DFT results

Task: estimate the r2SCAN+rVV10 result for GeS2 (germanium disulfide) [Ibam].
Answer: density 2.94 g/cm³, energy above competing phases 39 meV/atom and cohesive energy 3.77 eV/atom
Experiment gives GeS2 (phase not stated) a density of 2.94 g/cm³ (287 K) and a cohesive energy of 3.63 eV per atom (heats of formation).

Q: What does DFT-PBE give for CsAu2Bi2 [I4/mmm]?
A: The computed band gap is 0.00 eV.

Q: What does PET-MAD-S 1.6+D3(BJ) (machine-learned potential) give for a sheet of W2MoS6 [Cm] (3 layers)?
A: The cleavage energy is 0.54 J/m².

Task: estimate the DFT-r2SCAN result for Cs3Sb7 [P6_3].
Answer: density 3.99 g/cm³, energy above competing phases 13 meV/atom and cohesive energy 2.39 eV/atom

Task: estimate the DFT-HSE06 result for CsLu3O5 [Pmmm].
Answer: computed least direct gap 5.58 eV

Task: estimate the PET-OMAD-S (machine-learned potential) result for Re (rhenium) [Fm-3m].
Answer: bulk modulus 368 GPa
As measured, Re (hcp, P63/mmc) has a bulk modulus of 372 GPa.

Task: estimate the DFT-r2SCAN result for TlAgS [Cmcm].
Answer: density 7.28 g/cm³, energy above competing phases 46 meV/atom and cohesive energy 2.89 eV/atom

Q: What does PBE+D3(BJ) give for a sheet of IrAsI [P3m1] (4 layers)?
A: The cleavage energy is 0.82 J/m².

Q: What does DFT-r2SCAN give for PbSiF6 (lead fluorosilicate) [R-3m]?
A: The net moment is 0.00 μB per atom.

Task: estimate the r2SCAN+rVV10 result for In2S3 (indium sulfide) [Ia-3] (remark: without LO-TO splitting).
Answer: top optical phonon 344 cm⁻¹
Measurements on In2S3 (beta, I41/amd) find a highest zone-centre phonon of 368 cm⁻¹ (300 K, Raman).

Q: What does VASP (PBEsol with hybrid band edges) give for 900 °C-grown Ge with 10^19.8/cm³ Al doping?
A: The log10 of the holes per cm³ is 19.80, the log10 of the compensating charge per cm³ is 12.51, the log10 of the solubility per cm³ is 20.46 and the supersaturation is -0.400 eV.

Q: What does r2SCAN+rVV10 give for Ba5Se4 [I4/m]?
A: The density is 4.66 g/cm³, the energy above competing phases is 42 meV/atom, the cohesive energy is 4.52 eV/atom and the states at Fermi level is 0.48 per eV per atom.

Task: estimate the DFT-r2SCAN result for LaZnIn [P63mc].
Answer: net moment 0.00 μB per atom

Q: What does MACE-MPA-0 (machine-learned potential) give for CuRu3 [P-6m2]?
A: The shear modulus (Hill average) is 123.3 GPa, the Young's modulus (Hill average) is 318.6 GPa, the elastic constant C11 is 465.1 GPa, the elastic constant C12 is 168.2 GPa, the elastic constant C13 is 156.5 GPa and the elastic constant C33 is 410.6 GPa.

Task: estimate the r2SCAN+rVV10 result for CsAuI2Br [I4/mmm].
Answer: computed band gap 0.52 eV

Task: estimate the r2SCAN+U result for Be2VF7 [Imma] (remark: the magnetic order is undecided).
Answer: net moment 0.20 μB per atom